[PBEsol+DMFT] NbHf3CN3 (P3m1, trigonal): Sommerfeld parameter γ = 4.680 mJ/(mol K²)
[PBEsol+DMFT] Au2Ti (101) (I4/mmm, tetragonal), 12.7 Å thin film: Sommerfeld parameter γ = 17.643 mJ/(mol K²)
[PBEsol+DMFT] WC-type molybdenum monophosphide (MoP), (11-20)-plane biaxial strain: +1.5%: Sommerfeld parameter γ = 2.056 mJ/(mol K²) [measured: MoP (P-6m2): Sommerfeld coefficient 2.38 mJ/(mol K²) (from the heat capacity, on a single crystal)]
[PBEsol+DMFT] Cu5Co2 (Immm, orthorhombic): Sommerfeld parameter γ = 76.23 mJ/(mol K²)
[PBEsol+DMFT] Pd3Y3Si2Ge (P-62m, hexagonal): Sommerfeld parameter γ = 10.566 mJ/(mol K²)
[PBEsol+DMFT] CoN (F-43m): Sommerfeld parameter γ = 5.124 mJ/(mol K²)
[PBEsol+DMFT] MoZr2Ge6 (001) (C222, orthorhombic), 6.9 Å thin film: Sommerfeld parameter γ = 16.002 mJ/(mol K²)
[PBEsol+DMFT] CoTa (P2_1/m, monoclinic): Sommerfeld parameter γ = 2.368 mJ/(mol K²)
[PBEsol+DMFT] PdCuO2 (R-3m): Sommerfeld parameter γ = 18.680 mJ/(mol K²)
[PBEsol+DMFT] CuClI (P-1, triclinic), [100] axis strained uniaxially by +1.5%: Sommerfeld parameter γ = 2.613 mJ/(mol K²)
[PBEsol+DMFT] Pb3NbZr2Mg6 (C2/m, monoclinic): Sommerfeld parameter γ = 16.20 mJ/(mol K²)
[PBEsol+DMFT] AlRh2W (I4/mmm, tetragonal), with the lattice vectors of TaRh2Al: Sommerfeld parameter γ = 11.756 mJ/(mol K²)
[PBEsol+DMFT] TiRu2Nb (P4/mmm, tetragonal): Sommerfeld parameter γ = 10.832 mJ/(mol K²)
[PBEsol+DMFT] Ni4Pt5 (001) (C2/m, monoclinic), 7.6 Å thin film: Sommerfeld parameter γ = 65.142 mJ/(mol K²)
[PBEsol+DMFT] B11 AuTi: Sommerfeld parameter γ = 2.796 mJ/(mol K²)
[PBEsol+DMFT] Ti3PtAu2 (P4/mmm), on the lattice of Sc3PtAu2: Sommerfeld parameter γ = 41.082 mJ/(mol K²)